Calculations on BaSrGa2Ge2 (P6_3/mmc) with r²SCAN yield an energy above the convex hull of 3 meV atom⁻¹, a crystal binding energy relative to isolated atoms of 3.52 eV per atom, a density of states at the Fermi energy of 0.47 per eV per atom, an unenhanced Sommerfeld coefficient γ of 6.72 mJ/(mol K²) and a mass per unit volume of 5.36 g/cc.
With r²SCAN, we obtain for kagome iron germanide (FeGe) a heat capacity at 50 K and constant volume of 10.6 J/(mol K), a heat capacity at 100 K and constant volume of 28.4 J/(mol K), a heat capacity at 200 K and constant volume of 42.4 J/(mol K), a heat capacity at 298 K and constant volume of 46.2 J/(mol K), a heat capacity at 600 K and constant volume of 49.0 J/(mol K) and a heat capacity at 1000 K and constant volume of 49.6 J/(mol K). Experimentally, FeGe (cubic B20, P213) has a heat capacity of 51.7 J/(mol K) (single crystal, 298 K, heat-pulse calorimetry).
With PBEsol+DMFT, we obtain for TiCrP8 (C2) an electronic heat capacity coefficient of 19.72 mJ/(mol K²).
Calculations on Co4Mg3Ge (P4/mmm) (at p = 10 GPa) with PBEsol+DMFT yield an electronic heat capacity coefficient of 23.944 mJ/(mol K²).
With r2SCAN+rVV10, harmonic, at constant volume, we obtain for LiCa3AlAs2S2 (R3m) a harmonic heat capacity CV at 298 K (r2SCAN) of 202.5 J/(mol K).
With r²SCAN, we obtain for SrRh2Ge2 (I4/mmm) a vibrational contribution to the entropy at 50 K of 15.5 J/(mol K), a vibrational contribution to the entropy at 100 K of 55.0 J/(mol K), a vibrational contribution to the entropy at 200 K of 122.0 J/(mol K), a vibrational contribution to the entropy at 298 K of 167.5 J/(mol K), a vibrational contribution to the entropy at 600 K of 252.0 J/(mol K) and a vibrational contribution to the entropy at 1000 K of 315.0 J/(mol K).
Calculations on 50.4Al2O3·24.1SiO2·18BaO·7.5SrO glass with r2SCAN+rVV10 (remark: a learned potential made the glass) yield a S_vib(300 K) of 1.94 k_B per atom and a zero-point vibrational energy (ZPVE) of 87.2 meV atom⁻¹.
Calculations on La2RuCuC (P4/mmm) with r²SCAN yield an energy above the convex hull of 80 meV atom⁻¹, a crystal binding energy relative to isolated atoms of 5.35 eV per atom, a density of states at the Fermi energy of 0.48 per eV per atom, an unenhanced Sommerfeld coefficient γ of 5.65 mJ/(mol K²) and a mass per unit volume of 6.95 g/cc.
Calculations on CaGeP (P4/nmm) with r²SCAN yield an energy above the convex hull of 73 meV atom⁻¹, a crystal binding energy relative to isolated atoms of 3.90 eV per atom, a density of states at the Fermi energy of 0.25 per eV per atom, an unenhanced Sommerfeld coefficient γ of 1.77 mJ/(mol K²) and a mass per unit volume of 3.49 g/cc.
With r²SCAN, we obtain for SiPN3 (P2_1) a heat capacity at 50 K and constant volume of 2.5 J/(mol K), a heat capacity at 100 K and constant volume of 15.0 J/(mol K), a heat capacity at 200 K and constant volume of 43.5 J/(mol K), a heat capacity at 298 K and constant volume of 66.0 J/(mol K), a heat capacity at 600 K and constant volume of 100.5 J/(mol K) and a heat capacity at 1000 K and constant volume of 114.5 J/(mol K).
With PBEsol+DMFT, we obtain for HfNi7 (P-6m2) an electronic heat capacity coefficient of 65.224 mJ/(mol K²).
Calculations on SrAg4Au (F-43m) with r²SCAN yield an energy above the convex hull of 73 meV atom⁻¹, a crystal binding energy relative to isolated atoms of 3.00 eV per atom, a density of states at the Fermi energy of 0.38 per eV per atom, an unenhanced Sommerfeld coefficient γ of 5.40 mJ/(mol K²), a mass per unit volume of 9.61 g/cc and an energy of formation including the spin-orbit interaction of -0.209 eV per atom.
Calculations on CrNi2 (Cmcm) with r²SCAN yield an energy above the convex hull of 38 meV atom⁻¹, a crystal binding energy relative to isolated atoms of 4.23 eV per atom, a density of states at the Fermi energy of 1.16 per eV per atom, an unenhanced Sommerfeld coefficient γ of 8.19 mJ/(mol K²) and a mass per unit volume of 8.45 g/cc.
Calculations on orthorhombic yttrium tungstate (Y2W3O12) with r²SCAN yield a vibrational contribution to the entropy at 50 K of 65 J/(mol K), a vibrational contribution to the entropy at 100 K of 156 J/(mol K), a vibrational contribution to the entropy at 200 K of 313 J/(mol K), a vibrational contribution to the entropy at 298 K of 430 J/(mol K), a vibrational contribution to the entropy at 600 K of 678 J/(mol K) and a vibrational contribution to the entropy at 1000 K of 882 J/(mol K).
Calculations on manganese chromate (MnCrO4) (Cmcm) with r2SCAN+U yield a vibrational contribution to the entropy at 50 K of 7.2 J/(mol K), a vibrational contribution to the entropy at 100 K of 28.8 J/(mol K), a vibrational contribution to the entropy at 200 K of 76.8 J/(mol K), a vibrational contribution to the entropy at 298 K of 117.0 J/(mol K), a vibrational contribution to the entropy at 600 K of 204.0 J/(mol K) and a vibrational contribution to the entropy at 1000 K of 275.4 J/(mol K).
With r²SCAN, we obtain for CaPb3F8 (Pm-3m) a mean linear expansion coefficient α at 300 K of 21.47 ppm/K, a Grüneisen parameter at 300 K of 2.201, a molar heat capacity at constant pressure and 300 K of 289.9 J/(mol K) and an entropy S at T = 298.15 K of 393.1 J/(mol K).